First-principles data

| Compound | Space group | System | Functional | Remark | Result | experiment |
|---|---|---|---|---|---|---|
| B1 Co1 N1 Th1 | #129 | - | r²SCAN | - | quadrupole coupling size (Co) 3.53 MHz; highest NQR line (Co) 0.755 MHz; field gradient Vzz (B) -0.42 ×10²¹ V/m²; field gradient's asymmetry (B) 0.00; quadrupole coupling size (B) 0.408 MHz; highest NQR line (B) 0.204 MHz | - |
| Ge3 S1 Sc5 | #193 | - | r²SCAN | - | phonon energy below which half of the resistivity at 77 K lies 16 meV | - |
| Cu1 La2 Rb1 S1 Se3 | #63 | - | r2SCAN+rVV10 | - | electrons per atom (filled shells, Rb 4p) 6.0; band centre from the valence band top (filled shells, Rb 4p) -10.56 eV; electrons per atom (filled shells, La 5d) 1.8; electrons per atom (filled shells, La 4f) 0.2; band centre from the valence band top (filled shells, La 4f) -1.43 eV; electrons per atom (filled shells, Cu 3d) 9.8 | - |
| ZnTiF6·6H2O | #148 | - | r2SCAN + spin-orbit coupling | - | valence spin splitting 0.00 meV; valence spin splitting coefficient α 0.00 eV Å; conduction spin splitting 0.00 meV; conduction spin splitting coefficient α 0.00 eV Å | - |
| Ag1 Np3 O12 Rb4 | #229 | - | r2SCAN shifted to the HSE06 gap | - | refractive index at long wavelengths 2.07; electronic permittivity 4.30; refractive index at 589 nm 2.15; onset of direct absorption at 1 per μm 3.27 eV; calculated onset above band gap 0.76 eV; onset of direct absorption at 10 per μm 3.95 eV | - |
| cubic CaSe(100)/tetragonal CuInSe2(110) heterointerface | - | - | r2SCAN+rVV10 with HSE06 band edges | - | valence offset (film less substrate) -0.38 eV; conduction offset (film less substrate) 1.72 eV | - |
| CuHg8Cd7O16 | C2/m | (010) surface | r²SCAN | may be polar | surface energy 0.8 J/m2 | - |
| Ag2 Cl6 K1 P1 | #146 | - | r2SCAN+D3(BJ) | - | calculated smallest direct gap 2.719 eV | - |
| IrNi2MgB | P4/mmm | - | GGA-PBEsol | - | elastic constant C33 502.3 GPa; elastic constant C44 69.54 GPa; Poisson's ratio (Hill average) 0.288; longitudinal speed of sound in a polycrystal 5.741 km/s; transverse speed of sound in a polycrystal 3.131 km/s; elastic Debye temperature 454.8 K | - |
| L-Mg2NF | - | at 5 GPa | r²SCAN | - | lattice constant a 4.127 Å; lattice constant c 9.782 Å; density 3.255 g/cm³; mean distance to the nearest neighbour 2.092 Å; shortest distance from N to its first shell of neighbours 2.092 Å; longest distance from N to its first shell of neighbours 2.100 Å | Mg2NF (I41/amd) at ambient pressure: a = 4.186, c = 10.042 Å (diffraction); Mg2NF (tetragonal, I41/amd) at ambient pressure: density 3.07 g/cm³ (X-ray density, powder X-ray diffraction) |
| HfRuGe | P-62m | - | r²SCAN | - | electrons per atom (filled shells, Hf 5d) 3.0; band centre from the Fermi level (filled shells, Hf 5d) -3.00 eV; electrons per atom (filled shells, Ru 4d) 7.4; band centre from the Fermi level (filled shells, Ru 4d) -2.70 eV; electrons per atom (filled shells, Ge 4s) 1.2; band centre from the Fermi level (filled shells, Ge 4s) -9.97 eV | - |
| I3 In2 Tl1 | #164 | - | DD-r2SCANH with spin-orbit coupling | - | excess of the least direct gap over the band gap by DD-r2SCANH 0.26 eV | - |
| As1 K1 Li1 Na1 | #186 | - | r²SCAN | - | volume 28 Å³/atom | - |
| 4H(a)-tantalum(IV) selenide | - | freestanding sheet, 2 layers | rVV10 | - | cleavage energy 0.5 J/m2 | - |
| Au1 C4 Cs1 N4 Rb2 | #9 | - | AM05 | doubtful: it includes the strain energy of another functional's geometry | energy of mixing from Cs3AuC4N4 and Rb3AuC4N4 in the R3c structure 1.108 meV/atom | - |
| BaMgF4 (barium magnesium tetrafluoride) | #36 | Li_Mg center, in the growth that favours it most | r2SCAN with HSE06 band edges | - | formation energy with Fermi level in mid gap -1.31 eV | - |
| WC (tungsten monocarbide) | #129 | - | BEEF-vdW | - | reflectance at 589 nm 63.53 %; refractive index at 589 nm 2.162; extinction coefficient at 589 nm 3.703; refractive index at 193 nm 2.610; extinction coefficient at 193 nm 2.305 | - |
| CuZn(110) on B-ended ReB2(0001) (rhenium diboride structure) | - | - | r2SCAN+rVV10 | - | work of separation 2.24 J/m²; work of adhesion (at most twice the metal's surface energy) 2.24 J/m²; contact angle 67 degrees; spacing 1.81 Å | - |
| PN2Cl5 | P1 | - | PET-MAD-S 1.6+D3(BJ) (machine-learned potential) | - | volume 26 Å³/atom | - |
| Al2 Co3 Ga1 | #123 | - | r²SCAN | - | net magnetic moment 0.0 μB/atom | - |
| F4 Li1 Mn1 | #14 | - | r2SCAN+U | - | density 3.50 g/cm³; energy above competing phases -17 meV/atom | - |
| Na2CaPbBr6 | R3 | - | GGA-PBEsol | - | lowest optical phonon at the zone centre (negative if imaginary) 42.36 cm⁻¹; mean electronic relative permittivity 3.619; long-wavelength refractive index (mean over directions) 1.902; birefringence (extraordinary less ordinary index) 0.001 | - |
| In1 O3 Si1 | #162 | C_O center | r2SCAN with HSE06 band edges | - | transition level above valence band (+4/+2) 1.45 eV; transition level below conduction band (+4/+2) 2.90 eV; transition level above valence band (+2/0) 1.96 eV; transition level below conduction band (+2/0) 2.39 eV; transition level above valence band (0/-1) 2.09 eV; transition level below conduction band (0/-1) 2.26 eV | - |
| C2 Mo1 Pr2 | #136 | - | r²SCAN | - | plasma frequency 2.10 eV; rms Fermi velocity 2.48 ×10⁵ m/s; resistivity times mean free path 30.9 ×10⁻¹⁶ Ω m²; lowest plasma frequency 1.15 eV; highest plasma frequency 2.44 eV; resistivity times mean free path along best axis 23.6 ×10⁻¹⁶ Ω m² | - |